Formula; Symmetry; System; Theory; Result; experiment
AgBiCu2Te4; I-42m; -; r2SCAN; volume 30 Å^3/atom; -
B1 SrO; -; +2.25% (001) biaxial strain; rigid-ion Morse (force field); volume 18 Å^3/atom; unstrained SrO (Fm-3m): volume = 17.19 Å³/atom (298 K, diffraction)
CuAl6; R-3; fixed AgAl6 cell; PBEsol; resistivity ρ at 300 K 8 μΩ-cm; -
Li2GeO3; Cmc2_1; compare: structure; RPBE against the same structure; RPBE energy relative to the lower-energy structure reported for its trial -61 meV per atom; -